DFT results

With r²SCAN, we obtain for monoclinic Ag2CdFe2S5 (Cc) a density of 4.57 g/cm³, an energy above competing phases of 30 meV/atom and a cohesive energy of 3.58 eV/atom. With HSE, we obtain for SCl4 (P2/c) a calculated band gap of 3.4 eV. Calculations on CuAu-ordered GaP0.5As0.5 with GFN1-xTB (tight binding) yield a volume of 23 Å³ per atom. In the lab, unstrained BPO4 (I-4) shows a volume of 10.38 Å³/atom (diffraction). Calculations on cristobalite-like BPO4 (+1% biaxial strain in the (001) plane) with GGA-PBEsol yield a volume of 11 Å³ per atom. Experiment gives TaP (I41md) a bulk modulus of 225 GPa (synchrotron XRD in a diamond anvil cell). Calculations on TaP (P-6m2) with GGA-PBEsol yield a bulk modulus of 216 GPa. With r²SCAN, we obtain for Si5O7Cl6 (C2) (no spin) a density of 1.90 g/cm³ and a cohesive energy of 5.18 eV/atom. With r²SCAN+rVV10, we obtain for orthorhombic KMn3AsSe2 (Immm) a volume of 25 Å³ per atom. Calculations on rhombohedral KCaF3 (R3c) with r²SCAN0 yield a formation energy of -3.8 eV per atom. With r²SCAN, we obtain for niobium-doped WSe2 with a dopant concentration of 10^20.5 cm⁻³, annealed at 475 °C after growth at 1100 °C, an anion share of 0.8 and a hydrogen partial pressure of 10^−1.5 bar a log10 of the holes per cm³ of 20.50, an acceptor level of 0.0823 eV, a log10 of the solubility per cm³ of 21.03 and a supersaturation of -0.348 eV. With PET-OMAD-S (machine-learned potential), we obtain for Hf5TiN6 (P4/mmm) (+1% uniaxial strain along [100]) an energy relative to the unstrained cell of 1.174 meV/atom and a uniaxial stress, positive in tension of 3.417 GPa. Calculations on tetragonal YFeC (P42/mmc) with r²SCAN yield a largest atomic moment of 2.14 μB, a magnetisation of 0.00 T, a size of the spin polarisation at Fermi level of 0.0 % and a lead of parallel spins over the best other order of -209 meV per magnetic atom. Calculations on ZrVS2 (P63/mmc) with r²SCAN yield a bulk modulus of 121 GPa. Calculations on a 2D sheet of ordered GaSe0.5S0.5 (two layers, parallel, Se over Ga) with LDA yield a binding energy of the two layers of 0.154 J/m². With r²SCAN, we obtain for trigonal VMoC (P3m1) an elastic Debye temperature of 655.2 K. Calculations on tetragonal CsS2 (I4/mmm) with r²SCAN yield a volume of 36 Å³ per atom. Calculations on orthorhombic K2Cu2Te5 (Cmcm) with r²SCAN+rVV10 yield a density of 5.37 g/cm³, an energy above competing phases of 7 meV/atom and a cohesive energy of 3.02 eV/atom. Calculations on tetragonal In2AlP3 (I-4m2) with GFN1-xTB (tight binding) yield a shear modulus (Hill average) of 27.83 GPa, a Young's modulus (Hill average) of 73.74 GPa, an elastic constant C11 of 114.5 GPa, an elastic constant C12 of 41.03 GPa, an elastic constant C13 of 58.02 GPa and an elastic constant C33 of 88.57 GPa. Calculations on tetragonal MnRhH2 (P4/mmm) with r²SCAN yield a formation energy of -0.2 eV per atom. With r²SCAN+U, we obtain for trigonal K2AuMoF6 (P-3m1) a density of 4.26 g/cm³ and an energy above competing phases of 339 meV/atom. In the lab, CuO (tenorite, C2/c) shows a work function of 5.3 eV. With GGA-PBEsol, we obtain for hexagonal CuO(10-10) surface (P63mc) (10.6 Å film) a work function of 5.8 eV. Calculations on (HF)4(ClF) (P1) with r²SCAN+D4 yield a density of 1.91 g/cm³ and an energy above competing phases of 50 meV/atom. With r²SCAN+rVV10, we obtain for trigonal Ag2CeBr6 (P-31m) a calculated Kane energy of the transition across the least direct gap of 0.00 eV and a calculated height of the onset of absorption above the band gap of 0.14 eV. With r²SCAN, we obtain for orthorhombic Rh2Sb (Pnma) a density of 11.28 g/cm³, a cohesive energy of 4.85 eV/atom and a states at Fermi level of 0.62 per eV per atom. Calculations on orthorhombic YFeB4 (Cmmm) (no spin) with r²SCAN yield a bulk modulus of 222 GPa. Calculations on orthorhombic Cs2LiVS4 (Fddd) with r²SCAN yield a calculated least direct gap of 1.80 eV. With PBE+D3(BJ), we obtain for rhombohedral CdCl2 (R-3m) (at 1.5 GPa) a lowest optical phonon at the zone centre (negative if imaginary) of 135.0 cm⁻¹, a mean lattice thermal conductivity at 300 K of 2.780 W/(m K), a lattice thermal conductivity across the c axis at 300 K of 3.421 W/(m K), a lattice thermal conductivity along the c axis at 300 K of 1.500 W/(m K) and a mean lattice thermal conductivity at 300 K with a single isotope of each element of 2.804 W/(m K). Calculations on wurtzite ZnTe (P63mc) (-1.2% biaxial strain in the (0001) plane) with AM05 (remark: doubtful) yield a mean in-plane stress, positive in tension of -1.147 GPa. In experiments on AgZn (Pm-3m), the formation enthalpy is -13 kJ/mol. Calculations on beta′-AgZn (Pm-3m) with r²SCAN yield a formation energy of 0.0 eV per atom. Calculations on rhombohedral CsPt2Se3 (R-3m) with r²SCAN+rVV10 yield a density of 7.55 g/cm³, an energy above competing phases of -33 meV/atom and a cohesive energy of 4.28 eV/atom. Calculations on orthorhombic ReAlSi (Ibam) with r²SCAN+rVV10 yield a net magnetic moment of 0.0 μB per atom. With r²SCAN+rVV10, we obtain for orthorhombic K2NbVN4 (Pmma) a net magnetic moment of 0.0 μB per atom. Experimentally, NbIr (L1_0, P4/mmm) has a density of 15.2 g/cm³. With GGA-PBEsol, we obtain for orthorhombic NbIr (Pmma) a density of 15.14 g/cm³, a mean distance to the nearest neighbour of 2.743 Å, a lattice constant a of 4.556 Å, a lattice constant b of 2.819 Å, a lattice constant c of 4.871 Å and a mean distance from the Nb site to its 12 nearest neighbours of 2.814 Å.